DFT results

Within r2SCAN meta-GGA, La$_{2}$MgAg$_{3}$In$_{4}$ in P-4m2, no. 115 is found to have an enthalpy of formation of -0.41 eV/atom.
Within r2SCAN meta-GGA, La$_{3}$RhAu$_{2}$ in C2/m, no. 12 is found to have an unscreened Drude plasma energy of 3.35 eV, a smallest eigenvalue of the unscreened plasma frequency tensor of 3.29 eV, an energy of the lowest plasmon mode of 11.23 eV, a plasmonic FOM (−Re ε/Im ε) at 633 nm of 1.2, a percentage of solar radiation absorbed by an opaque slab of 39 % and a luminous transmittance of a 10 nm thick film of 44 %.
Within r2SCAN meta-GGA, Al2SnO4F2 in Pnma (at 600 K) is found to have a wavenumber below which vibrational modes carry 50% of the heat current of 73 cm^-1 and a wavenumber below which vibrational modes carry 90% of the heat current of 313 cm^-1.
A neutral N monovacancy (V$_{\mathrm{N}}$) (site 5 of 6) in Y$_{2}$Sc$_{3}$AlN$_{6}$ in Pm, no. 6 (24-atom host supercell) was studied in DFT (PBEsol), where its calculated largest gap near E$_{F}$ equals 0.261 eV and its calculated energy gap between occupied and unoccupied states equals 0.000 eV.
Neutral antisite Zn on the Sr sublattice (Zn$_{\mathrm{Sr}}$) in SrY$_{3}$Zn$_{4}$ in P4/mmm, no. 123 (32-atom host supercell) was studied in HSE03, where its DOS within ~0.4 eV of E$_{F}$ equals 0.653 states/eV per atom.
The (021) facet of Mg$_{5}$In$_{2}$ in Ibam, no. 72 (Mg termination above Mg and MgIn$_{2}$) was studied in r2SCAN meta-GGA, where its surface energy γ equals 0.73 J/m^2.
KSrRh$_{3}$PtBi$_{4}$ in P-1, no. 2 was studied in r2SCAN+rVV10, where its enthalpy of formation equals -0.36 eV/atom.
La$_{6}$Co$_{2}$Pt in P-31m, no. 162 was studied in r2SCAN+rVV10, where its ρλ along the worst axis equals 22.0 ×10⁻¹⁶ Ω m².
Electrons in LiSO$_{3}$F in C2/m, no. 12 was studied in HSE06 + SOC, where its 900 K Seebeck coefficient when doped to 1e+18 carriers per cubic centimeter equals -577 uV/K, its 900 K Seebeck coefficient when doped to 1e+19 carriers per cubic centimeter equals -380 uV/K and its 900 K Seebeck coefficient when doped to 1e+20 carriers per cubic centimeter equals -192 uV/K.
In experiments on CsSCN (Pnma), the bulk modulus is 13.2 GPa (adiabatic). Within vdW-DF-cx, CsSCN in Pnma, no. 62 is found to have a bulk elastic modulus of 13 GPa.
BaNiCo$_{3}$O$_{8}$ in R-3m, no. 166 was studied in r2SCAN+U, where its shortest Co–O bond length equals 1.86 Å, its shortest Ni–O bond length equals 1.99 Å and its shortest Ba–O bond length equals 2.68 Å.
Within r2SCAN+rVV10, NaPbVO$_{4}$ in P2$_{1}$/m, no. 11 is found to have a hole effective mass at 6° from the c* axis of 1.2 mₑ, a hole mass 6° off the a-axis of 2.2 mₑ and a b-axis hole effective mass of 3.2 mₑ.